crystal	space group	system	experiment	method	remark	result
BaNi5InP2	P4/mmm	-	-	DFT (r2SCAN)	metallic, and in good metals electrons carry most of the heat	bulk over shear modulus 3.01; longitudinal sound speed 4.02 km/s; transverse sound speed 1.93 km/s; mean sound speed 2.17 km/s; Debye temperature 257 K; minimum lattice thermal conductivity 0.70 W/(m K)
EuSiN2	I-42d	-	-	DFT (r2SCAN)	-	net magnetic moment 1.75 μB/atom
Pd9Ge2Bi	P4/mmm	-	-	DFT (r2SCAN)	-	electrons per atom (filled shells, Pd 4d) 9.3; band centre from the Fermi level (filled shells, Pd 4d) -3.11 eV; electrons per atom (filled shells, Ge 4s) 1.5; band centre from the Fermi level (filled shells, Ge 4s) -8.88 eV; electrons per atom (filled shells, Ge 4p) 2.5; band centre from the Fermi level (filled shells, Ge 4p) -4.72 eV
PbPtNpO6	P-31c	-	-	DFT (r2SCAN)	-	nearest neighbours (Pt–O) 2.02 Å; nearest neighbours (Np–O) 2.08 Å; nearest neighbours (Pb–O) 2.52 Å
pyrite-type PbO2	Pa-3	-	PbO2 (P42/mnm): volume 13.88 Å³/atom (diffraction)	r2SCAN+rVV10	-	volume 12.8 Å³/atom
double perovskite WMgCa2O6	-	-	volume 11.60 Å³/atom (293 K, diffraction)	DFT (r2SCAN)	-	volume 11.6 Å³/atom
PuOF2	C2/c	-	-	r2SCAN+U	-	sizes of spin moments (with spin-orbit coupling, Pu) 3.41 μB; net spin moment (with spin-orbit coupling) 3.85 μB per formula unit
monoclinic Ga2O3(100) covered by orthorhombic YCuS2(100)	-	-	-	r2SCAN+rVV10	-	work of separation 0.420 J/m²; shortest distance across 2.36 Å; interface dipole 0.830 eV
Mg4In4Sn5	I4/m	-	-	DFT (r2SCAN)	-	resistivity times mean free path along worst axis 13.0 ×10⁻¹⁶ Ω m²
Rb4GeSiTe6	P1	-	-	r2SCAN+rVV10	-	field gradient Vzz (Ge) -6.51 ×10²¹ V/m²; field gradient's asymmetry (Ge) 0.91; quadrupole coupling size (Ge) 30.8 MHz; highest NQR line (Ge) 4.78 MHz; field gradient Vzz (Si) 2.49 ×10²¹ V/m²; field gradient's asymmetry (Si) 0.94
CaAgSbTe3	P21/m	Co on Sb's site	-	r2SCAN+rVV10 with HSE06 band edges	further charges may be stable	transition level above valence band (-1/-2) 0.66 eV; transition level below conduction band (-1/-2) 0.56 eV
ordered GaP0.25As0.75	P3m1	neutral As vacancy (site 2 of 6), 48-atom cell, from the pure elements	-	PET-OMat-S (machine-learned potential)	-	formation energy 2.85 eV
C17H16O2S	P-1	-	-	r2SCAN+rVV10	-	nearest neighbours (C–H) 1.08 Å; nearest neighbours (C–C) 1.36 Å; nearest neighbours (O–S) 1.45 Å
HgErCsS3	Cmcm	-	-	r2SCAN+rVV10	-	mean electron effective mass 0.39 m_e
Mo5Nb	Cmmm	-	-	DFT (r2SCAN)	-	plasma energy 7.5 eV; root mean square Fermi speed 0.84 ×10⁶ m/s; states of both spins at Fermi level 0.49 per eV per atom; electron phonon coupling lambda 0.31; transport electron phonon coupling 0.31; phonon energy below which half of the transport coupling lies 25 meV
MnAgF4	I4_1md	-	-	hybrid DFT (HSE06)	-	sizes of the largest moments within atomic spheres (Mn) 3.30 μB
a-Si13C73H14 (at.%, mass density 2.051 g cm⁻³)	-	-	-	r2SCAN+rVV10	a learned potential made the glass	Cahill-Pohl minimum thermal conductivity at 300 K 1.6 W/(m K); Cahill-Pohl minimum thermal conductivity at high temperature 2.5 W/(m K); longitudinal speed of sound 9.80 km/s; transverse speed of sound 5.63 km/s
AgRhIrCa2	Cm	-	-	hybrid DFT (HSE06)	-	theoretical band gap 0.00 eV
BiPtCa4O	I4mm	-	-	r2SCAN+rVV10	-	colour CIELAB (L*) 66; colour CIELAB (a*) -1; colour CIELAB (b*) -2; colour CIELAB (C*) 3
FeLi2SiO4	Pmn2_1	(010) facet, top layer 2 Li, then 2 O, from the bulk band edges	-	r2SCAN+U	-	surface ionization energy 4.36 eV
Al26BP27	F-43m	-	-	B3LYP	-	net magnetic moment 0.00 μB/atom
Ti4CuAuN2	P-6m2	-	-	DFT (r2SCAN)	-	interband ε2 (0.5 eV) 65; interband ε2 (0.75 eV) 60; interband ε2 (1 eV) 49; interband ε2 (1.25 eV) 33; interband ε2 (1.5 eV) 25; interband ε2 (2 eV) 18
C7H10AgClN2O4	P-1	-	-	r2SCAN+rVV10	-	nearest neighbours (N–H) 1.02 Å; nearest neighbours (C–H) 1.08 Å; nearest neighbours (C–N) 1.34 Å; nearest neighbours (O–Cl) 1.44 Å; nearest neighbours (Ag–N) 2.14 Å
amorphous Ge11Se52Te37	-	-	-	r2SCAN with HSE06's shift	a learned potential made the glass	refractive index at 1550 nm 3.392
ScZr4TiSi4	P4/m	-	-	DFT (r2SCAN)	-	field gradient Vzz (Si) 2.16 ×10²¹ V/m²; field gradient's asymmetry (Si) 0.16
ordered CoGa0.5Al0.5	P4/mmm	-	-	DFT (r2SCAN)	-	interband ε2 (0.5 eV) 21; interband ε2 (0.75 eV) 20; interband ε2 (1 eV) 22; interband ε2 (1.25 eV) 22; interband ε2 (1.5 eV) 20; interband ε2 (2 eV) 21
V5Ge2B	I4/mcm	-	-	DFT (r2SCAN)	-	net magnetic moment 0.00 μB/atom
Sn3Pb3Se2S4	P1	-	-	DFT (LDA)	doubtful	mean electron effective mass 0.24 m_e
ordered Y2Hf1.5Zr1.5O9	Cm	at 7.5 GPa	-	BEEF-vdW	doubtful	mean electron effective mass 0.98 m_e
SrPO3F	P21/c	-	-	hybrid DFT (HSE06)	-	theoretical smallest direct gap 7.455 eV
In2TeS2	I4_1md	-	-	DFT (r2SCAN)	signs depend on the cell's orientation	second-harmonic coefficient (d33) 11.8 pm/V; second-harmonic coefficient (d31) -4.61 pm/V
FeK3O3	C2/m	-	-	r2SCAN+U	-	nearest neighbours (Fe–O) 1.85 Å; nearest neighbours (K–O) 2.53 Å